First-principles data

Ag₂In₂TeSe₃ (C2) by r2SCAN+rVV10 and r2SCAN -> average ion-clamped dielectric constant 8.81
InSiTe₃ (P3̄1m) by DFT-r2SCAN -> average ion-clamped dielectric constant 11.00, isotropic average of the static dielectric tensor 17.3, mean energy ⟨ħω⟩ of the polar phonon modes 17 meV, average phonon energy ⟨ħω⟩ 18 meV
SrPdF4 (I4/mcm) by DFT-r2SCAN (remark: By 300 K the gap moves by over half of itself, which is too much for a theory of second order) -> average ion-clamped dielectric constant 2.60, isotropic average of the static dielectric tensor 5.8, mean energy ⟨ħω⟩ of the polar phonon modes 40 meV, average phonon energy ⟨ħω⟩ 31 meV
BaCaZr₂O₆ (Imm2) by DFT-r2SCAN -> average ion-clamped dielectric constant 4.39
Bi₃AlO₆ (Cmc2₁) by DFT-r2SCAN -> average ion-clamped dielectric constant 5.56
zircon-type yttrium vanadate by DFT-r2SCAN -> average ion-clamped dielectric constant 4.00, isotropic average of the static dielectric tensor 10.9, mean energy ⟨ħω⟩ of the polar phonon modes 66 meV, average phonon energy ⟨ħω⟩ 49 meV; vs experiment: static permittivity 9.9 (polycrystal, microwave dielectric measurement)